First-principles data

compound	space group	system	experiment	theory	volume [Å³ per atom]
CrAl₂S₄	Fd3̄m	-	-	r2SCAN	18.3
Ni₆Sc₂B	Fm3̄m	-	-	r2SCAN	11.8
Pd₄BaAs₃	P4/mmm	-	-	r2SCAN	20.5
In4BSb5	Imm2	+0.5% biaxial strain in the (001) plane	-	HSE06	31.2
Cs2NaSbO4	I-4	at 1 GPa	-	PET-OMat-S (machine-learned potential)	22.0
Cu₀.₃₅Ag₀.₆₅GaTe₂	I4̄2d	random solid solution	-	r²SCAN+rVV10	29.0
C₆H₈N₂O₂	P2₁/c	+2% isotropic strain within the (010) plane	unstrained C6H8N2O2 (P21/c): volume = 8.64 Å³/atom (173 K, diffraction)	HSE06+D3	8.9
In₂Au₂Mg	Pmmn	-	-	r2SCAN	21.2
Cd₇S₄TeSe₂	Cm	-	-	PET-MAD-S 1.6 (machine-learned potential)	27.6
SnSc₃C₂	P6₃/mmc	-	-	PBEsol	16.2
GaBiSr₂Te₅	Cmc2₁	-	-	r²SCAN+rVV10	33.4
Cd₃ZnSr₂Ge₂Si₂	C2	-	-	PET-OMat-S (machine-learned potential)	23.0
MgCu₂SiTe₄	I4̄2m	-	-	SCAN	27.4
Sc₄SiGe₃	Cm	Imm2 ordered phase	-	PET-OMAD-S (machine-learned potential)	18.3
Ni₉Fe₂As	P4/mmm	at 7.5 GPa	-	LDA	10.1
ZnLaMg₂Sb₃	P6₃/mmc	-	-	PET-OMAD-S+D3(BJ) (machine-learned potential)	28.1
Tm2PdPtSb2	P-4m2	-	-	PET-OMat-S (machine-learned potential)	23.5
GaCuPt₂	Fm3̄m	-	-	HSEsol	13.6
Ag₅ZrO₃	P31m	-	-	SevenNet-0 (machine-learned potential)	15.9
Ga₄CuY₅	P4/mmm	-	-	r2SCAN	22.4
In₂Ru	Fddd	at 3 GPa	-	HSE06	17.7
Sn₆YSr	P4/mmm	-	-	r2SCAN	27.0
Ir₅Mg₃B₂	P4/mbm	-	-	r2SCAN	13.2
half-Heusler IrTiAs	-	-	-	PET-OMat-S (machine-learned potential)	17.6